r²SCAN+U run on SrBi4Cu3O12 (Im-3, #204) finished: magnetic moment = 0.00 μB/atom
r2SCAN run on NiRh3 (I4/mmm, #139) finished: formation energy per atom = 0.02 eV atom⁻¹
r2SCAN run on Hf12InAl3 (P4/mmm, #123) finished: wavelength of the dip in reflectivity = 690 nm, R at the reflectance dip = 56 %
r2SCAN run on HfGe (Pnma, #62), Pd in dilute solid solution finished: E_sol(Pd) = -0.10 eV, palladium solution energy E_sol at saturation = 1.08 eV, V(cell with one Pd solute) − V(pristine cell) = 2.9 Å3, Pd–vacancy binding energy = 0.20 eV
optB86b-vdW run on chalcopyrite AgGaSe2 finished: bulk elastic modulus = 54 GPa [measured: bulk modulus 65 GPa (chalcopyrite)]
r²SCAN+rVV10 run on R-3m Sb(0001) on I41/a CaZnF4(001) (remark: this method failed a lab check: work of separation) finished: work of separation per unit area = 0.29 J m-2
HSE06 run on Cs2BeGeSe4 (Fddd, #70) finished: calculated band gap = 2.90 eV
r²SCAN+rVV10 run on K4Sm3NpS8 (R-3m, #166) finished: magnitude of the Np spin magnetic moment with spin-orbit coupling, excluding 4f moments = 3.52 μB, total spin moment without the 4f contribution (with SOC) = 3.87 μB per formula unit
r²SCAN shifted to the HSE06 gap run on LaAg2BiO2Se2 (P4mm, #99) finished: n_∞ = 2.90, electronic part of the relative permittivity (ε_el) = 8.41, 589 nm refractive index = 3.14, birefringence in the long-wavelength limit = 0.081, refractive-index anisotropy at 589 nm = 0.106, optical absorption edge at 1 μm⁻¹ (direct transitions only) = 1.30 eV
r²SCAN+rVV10 run on amorphous Te49Se46Si5 (remark: a learned potential made the glass) finished: specific mass = 4.97 g/cc
r2SCAN run on Y2PtN2 (I4/mmm, #139) finished: average phonon frequency ⟨ω⟩ = 280 cm-1, Debye temperature from the mean phonon frequency = 537 K, widest phononic band gap = 25 cm-1, zero-point energy (ZPE) = 52.0 meV per atom, constant-volume specific heat capacity at 298 K = 0.260 J g⁻¹ K⁻¹
r2SCAN run on MgRh2Zn2 (P4/mbm, #127) finished: G = 57.0 GPa, Young's modulus of elasticity = 151 GPa, transverse contraction ratio = 0.33, volumetric mass density = 8.25 g/cc, K = 145 GPa, universal anisotropy index A^U = 0.52
HSE06 run on Mg4(CN2)N2(1 0 2) surface (Pnma, #62), terminated by N (out of MgCN5), with C (out of MgC), Mg (out of MgC), Mg, MgN, MgCN4 (out of MgCN5) and 2 N beneath, from the bulk band edges finished: VBM depth below vacuum = 4.82 eV
PBEsol run on Pb6SSe5 (C2/m, #12), +0.5% equibiaxial strain in (100) finished: elastic strain energy = 0.322 meV per atom, mean in-plane stress (negative in compression) = 0.368 GPa
WC run on BaCrPO6 (P312, #149), with the lattice vectors of BaMoPO6 finished: maximum local spin moment = 1.061 μB
r2SCAN run on ScO (Pmmn) finished: phonon cutoff energy = 65 meV
r²SCAN+SOC run on Ca2N2F (C2/c, #15) (remark: The undoped crystal's own electrons and holes change the coefficient by 10 μV/K or more up to 10²¹ per cm³ at 300 K, up to 10²¹ at 600 K and up to 10²¹ at 900 K, and the second set's often at heavier doping and lower temperature too. Those values, of which some even have their sign reversed, hang on the overlap, and on giving electrons and holes the same relaxation time. r2SCAN can close a real gap. HSE06 gives these bands no gap) finished: intrinsic conductivity normalised by the relaxation time τ at 300 K = 130 ×10¹⁸ per Ω m s, intrinsic conductivity normalised by the relaxation time τ at 600 K = 130 ×10¹⁸ per Ω m s, intrinsic conductivity normalised by the relaxation time τ at 900 K = 130 ×10¹⁸ per Ω m s
r²SCAN+SOC run on Mg2SnSiAs4 (I-4, #82), free carriers (electrons) finished: Seebeck coefficient at 300 K and a carrier concentration of 1e+18 cm⁻³ = -346 μV K⁻¹, Seebeck coefficient at 300 K and a carrier concentration of 1e+19 cm⁻³ = -200 μV K⁻¹, Seebeck coefficient at 300 K and a carrier concentration of 1e+20 cm⁻³ = -108 μV K⁻¹, Seebeck coefficient at 300 K and a carrier concentration of 1e+21 cm⁻³ = -46 μV K⁻¹
r2SCAN run on Zr4RhBi2 (I4/mcm, #140) finished: C11 = 144 GPa, C12 = 53.6 GPa, C13 = 49.5 GPa, C33 = 190 GPa, C44 = 42.1 GPa, C66 = 58.5 GPa
r2SCAN run on Y3In (I4/mmm, #139) finished: σ_abs/V for a small spherical nanoparticle in water at λ = 400–700 nm = 23 μm²/μm³, σ_abs/V for a small spherical nanoparticle in water at λ = 700–1350 nm = 4.7 μm²/μm³
r2SCAN run on SrMg3SiN4 (I4_1/a, #88) finished: lattice constant a = 11.510 Å, lattice parameter c = 13.532 Å [measured: a = 11.495, c = 13.512 Å (293 K, diffraction)]
r²SCAN+rVV10 run on Cs3PbU3Se8 (R-3m, #166) finished: μ_0M_s = 0.15 T, spin polarization at the Fermi level = 100 %
r²SCAN+U+rVV10 run on LiTl2CrCl6 (P-3m1) finished: magnitude of the Cl quadrupole coupling constant = 19.3 MHz, highest zero-field quadrupole resonance frequency of the Cl nuclei = 9.70 MHz
r2SCAN run on PrCo2Ge2 (I4/mmm) (remark: metallic, and in good metals electrons carry most of the heat) finished: Pugh ratio (K/G) = 1.58, longitudinal wave velocity = 5.08 km/s, sound velocity v_T (shear mode) = 2.98 km/s, Debye sound velocity v_D = 3.30 km/s, Θ_D = 383 K, theoretical minimum κ_L = 0.93 W/m-K
r²SCAN+U run on MgFe2O(AsO4)2 (Pnma) finished: cell volume per atom = 12.4 A^3/atom
r²SCAN+rVV10 run on F-43m ZnTe(110) grown on P3_121 Te(10-10) finished: work of separation per unit area = 0.39 J m-2, shortest film–substrate distance = 2.92 Å, interfacial dipole = 0.50 eV
r²SCAN+rVV10 run on Ba6TeSe5 (C2/m, #12) finished: electron effective mass = 0.42 m_e
r2SCAN run on Rh4Zn3Si (R-3m, #166) finished: maximum ρλ over the transport axes = 14.0 ×10⁻¹⁶ Ω m²
r2SCAN run on LaNiSi2 (Cmcm) finished: bulk elastic modulus = 115 GPa
r²SCAN+rVV10 run on I4/mmm Hf3Te2(001) grown on Pnma Sr3SiO(010) (remark: this method failed a lab check: work of separation) finished: work of separation per unit area = 0.76 J m-2
PET-OMAD-S+D3(BJ) (machine-learned potential) run on RbKPdBr4 (Pmmm) finished: min. optical phonon freq. at Γ (imag. as negative) = 61.24 cm-1
r²SCAN shifted to the HSE06 gap run on Nb4Rh5As5 (I-4, #82) finished: n_∞ = 4.08, electronic part of the relative permittivity (ε_el) = 16.6, 589 nm refractive index = 5.27, birefringence in the long-wavelength limit = 0.010, refractive-index anisotropy at 589 nm = 0.125, optical absorption edge at 1 μm⁻¹ (direct transitions only) = 1.87 eV